DFT results

- C11b PdTi2: PBEsol volume per atom 16 A^3/atom; vs measured: volume 16.00 Å³/atom (diffraction)
- BiAu3Rb2 (space group R3m): r2SCAN+rVV10 ρ 8.40 g/cm^3, decomposition energy (negative if stable) 84 meV/atom, cohesive energy of the solid 2.84 eV/atom, DOS(EF) 0.13 per eV per atom
- cubic lithium bismuthide (space group Fm-3m): HSE06 calculated minimum direct energy gap 1.66 eV, ρ 5.16 g/cm^3, decomposition energy (negative if stable) -74 meV/atom; vs measured: density 5.03 g/cm³ (cubic, X-ray)
- Hf7O10F8 (space group Pc): HSE06 magnetization M 0.0 Bohr magnetons per atom
- LaAcPt2Ge6 (space group P4mm): r2SCAN ρ 9.56 g/cm^3, decomposition energy (negative if stable) 7 meV/atom, cohesive energy of the solid 5.00 eV/atom, DOS(EF) 0.24 per eV per atom
- SnSb2Te (space group R-3m): r2SCAN, for the best-conducting or the mean polarisation first plasmon energy Ep (best-conducting or mean polarisation) 15.61 eV
- monoclinic Li2ZrO3 (space group C2/c): HSE06 enthalpy of formation -2.8 eV/atom; vs measured: formation enthalpy -1762 kJ/mol, or -3.044 eV/atom (298 K, Kubaschewski's thermochemical tables)
- Ni2RbSe3 (space group R-3m): r2SCAN+rVV10 ρ 5.20 g/cm^3, decomposition energy (negative if stable) 10 meV/atom, cohesive energy of the solid 3.76 eV/atom